First-principles data

DFT-r2SCAN gives C2H12N6O6S2Zn (space group Fdd2, #43) a bandgap (r2SCAN, SOC not included) of 5.25 eV.
DFT-r2SCAN gives C4H6Ag2F6O7S2 (space group P-1) a bandgap (r2SCAN, SOC not included) of 3.38 eV.
DFT-r2SCAN predicts that NaMoO2(AsO4) (space group Pca2_1, #29) has a bandgap (r2SCAN, SOC not included) of 3.03 eV.
DFT-r2SCAN predicts that hexagonal ZnIn2S4 (space group P6_3mc, #186) has a bandgap (r2SCAN, SOC not included) of 0.55 eV. Measurements on ZnIn2S4 (P63mc) find a band gap of 2.4 eV (hexagonal, powder, UV-vis diffuse reflectance).
DFT-r2SCAN gives C7H6S4 (space group P2_1/c, #14) a bandgap (r2SCAN, SOC not included) of 2.02 eV.
DFT-r2SCAN gives Rb2GeTe3O12 (space group R-3m) a bandgap (r2SCAN, SOC not included) of 1.54 eV.
DFT-r2SCAN predicts that KSn2(PO4)3 (space group R-3c) has a bandgap (r2SCAN, SOC not included) of 4.16 eV.
DFT-r2SCAN predicts that C6H8Cl4N4Pt (space group C2/c, #15) has a bandgap (r2SCAN, SOC not included) of 2.38 eV.
DFT-r2SCAN predicts that Y2Te3 (space group P2_1/m, #11) has a bandgap (r2SCAN, SOC not included) of 1.10 eV.
DFT-r2SCAN gives SrLaAuTe3 (space group Cmcm) a bandgap (r2SCAN, SOC not included) of 1.18 eV.
DFT-r2SCAN gives Mg3(BO3)2 (space group Pnnm) a bandgap (r2SCAN, SOC not included) of 6.19 eV.
DFT-r2SCAN gives PbPaF7 (space group P2_1/m, #11) a bandgap (r2SCAN, SOC not included) of 3.93 eV.
DFT-r2SCAN predicts that alpha-Zn3(PO4)2 (space group C2/c, #15) has a bandgap (r2SCAN, SOC not included) of 4.21 eV.
DFT-r2SCAN predicts that CaC2 (space group C2/m, #12) has a bandgap (r2SCAN, SOC not included) of 1.73 eV.
DFT-r2SCAN predicts that PtSi3P2 (space group P1, #1) has a bandgap (r2SCAN, SOC not included) of 0.71 eV.
DFT-r2SCAN gives Cs2KAsBr6 (space group Fm-3m, #225) a bandgap (r2SCAN, SOC not included) of 3.18 eV.